DFT results

Task: estimate the r2SCAN result for MgPt$_5$As (space group P4/mmm, No. 123).
Answer: free-carrier plasma frequency 4.3 eV, rms electron speed at E$_F$ 0.54 ×10⁶ m/s, electron–phonon coupling-weighted log-average phonon energy ħω_log 12 meV, λ-weighted rms phonon frequency √⟨ω²⟩ 14 meV, Eliashberg function moment 2∫ω α²F(ω) dω 47 meV² and energy below which phonons contribute 50% of the EPC constant λ 12 meV

Task: estimate the r2SCAN result for Mg$_3$Ni$_{20}$P$_6$ (space group Fm-3m, No. 225).
Answer: Mg root mean square displacement (1D RMSD) at 0 K 0.056 Å, Ni root mean square displacement (1D RMSD) at 0 K 0.043 Å and P root mean square displacement (1D RMSD) at 0 K 0.042 Å

Task: estimate the r2SCAN+U result for mawbyite (PbFe$_2$(AsO$_4$)$_2$(OH)$_2$).
Answer: average frequency weighted by the Pb partial VDOS 63 1/cm, average frequency weighted by the Fe partial VDOS 238 1/cm, average frequency weighted by the H partial VDOS 1642 1/cm, average frequency weighted by the As partial VDOS 323 1/cm and average frequency weighted by the O partial VDOS 444 1/cm

Q: What does r2SCAN+rVV10 give for C$_6$H$_4$CuN$_4$O$_2$ (space group P2$_1$2$_1$2$_1$, No. 19)?
A: The average volume per atom is 10.6 Å³/atom.
Measurements on it find a volume of 11.33 Å³/atom (294 K, diffraction).

Task: estimate the PBEsol with spin–orbit coupling result for CuAuSn (space group I4/mmm, No. 139).
Answer: relative increase in electrical resistivity with temperature at 300 K 0.34 % per K, volume resistivity at 77 K 2.4 μΩ cm, 300 K resistivity of a 8 nm line along the most conductive of the three axes 21 μΩ cm, electronic mean free path λ at T = 300 K weighted by contribution to the current 10 nm, Drude scattering time τ at 300 K 8.9 fs and electronic contribution to the thermal conductivity at 300 K (Wiedemann–Franz law) 66 W/m-K

Q: What does r2SCAN+rVV10 give for the R-3m LiPb(01-12)/F-43m ZnSe(110) interface?
A: The shortest film–substrate distance is 2.55 Å and the potential step due to the interface dipole is -0.686 eV.

Task: estimate the r2SCAN+U result for MnTi(PO$_4$)$_2$ (space group P2$_1$/m, No. 11).
Answer: bulk modulus K 52 GPa

Q: What does PBEsol+SOC give for NpOSe (space group P4/nmm) (+1.6% uniaxial strain along [100])?
A: The highest spin moment of any atom is 2.804 μB and the largest orbital moment magnitude on any atom is 2.419 μB.

Q: What does r2SCAN give for USbS (space group P4/nmm, No. 129)?
A: The real part of the dielectric function at 633 nm is 1.2 and the Im(ε) at 633 nm is 6.2.

Task: estimate the r2SCAN result for ScNiPd (space group C2/m, No. 12).
Answer: optical absorption per unit volume of a small spherical particle in water between 400 and 700 nm 14 μm²/μm³ and optical absorption per unit volume of a small spherical particle in water between 700 and 1350 nm 4.9 μm²/μm³

Task: estimate the AMSET, without screening, in r2SCAN with spin-orbit coupling result for BaIn2Sb4 (space group Pnma) (temperature: 600, carriers: electrons, doping: 19).
Answer: n-type Seebeck coefficient S (10¹⁹ cm⁻³, 600 K, AMSET) -309 μV/K

Task: estimate the HSE06 result for Bi$_2$O$_2$Te (space group I4/mmm, No. 139) (+1.6% (001) biaxial strain, out-of-plane dimension fixed) (remark: without LO-TO splitting).
Answer: highest Γ-point phonon frequency 374 1/cm

Task: estimate the optB86b-vdW result for InPS$_4$ (space group I-4, No. 82).
Answer: formation energy -0.39 eV atom⁻¹

Q: What does optB86b-vdW give for alpha-As$_2$Te$_3$?
A: The polycrystalline Poisson's ratio ν is 0.217, the stiffness matrix element C11 is 47.8 GPa, the stiffness matrix element C12 is 9.8 GPa and the stiffness matrix element C13 is 11.7 GPa.

Q: What does r2SCAN+rVV10 give for C$_8$H$_{10}$N$_4$NiO$_6$S$_2$ (space group P-1, No. 2)?
A: The minimum Ni–O interatomic distance is 2.01 Å.

Q: What does r2SCAN give for Nb$_2$W$_6$Mo$_3$ (space group C2/m, No. 12)?
A: The DOS(E$_F$) is 0.45 per eV per atom.

Task: estimate the r2SCAN+U result for EuAl$_2$Si$_2$O$_8$ (space group P-3, No. 147).
Answer: average europium spin moment with its induced spin polarisation included 6.99 μB

Task: estimate the r2SCAN result for Gd$_4$Zr$_3$O$_{12}$ (space group P-1, No. 2).
Answer: magnetic moment per atom 0.00 μ_B/atom

Q: What does r2SCAN give for Tl$_2$YInCl$_6$ (space group R3, No. 146)?
A: The non-SOC r2SCAN band gap is 3.01 eV.

Task: estimate the HSE06 result for GaVO4 (space group Fd-3m).
Answer: stiffness matrix element C13 186.5 GPa, stiffness matrix element C33 220.5 GPa, stiffness matrix element C44 103.6 GPa and Poisson's ratio (Voigt–Reuss–Hill average) 0.380

Q: What does r2SCAN give for MgPtZn2 (space group I4/mmm)?
A: The DOS(E$_F$) is 0.22 per eV per atom.

Task: estimate the HSE06 result for HgCd$_2$Te$_2$Se (space group Cmc2$_1$, No. 36).
Answer: calculated energy band gap 1.01 eV

Task: estimate the r2SCAN result for ScSnF$_7$ (space group P2$_1$/c, No. 14) (calculated at 300 K).
Answer: median MFP of heat-carrying phonons 8.9 nm, median v$_g$ of heat-carrying phonons 2.7 km s⁻¹ and median relaxation time of heat-carrying phonons 3.2 ps

Task: estimate the r2SCAN result for BaCu2SnS4 (space group P3121).
Answer: splitting of the top two valence bands 0.00 eV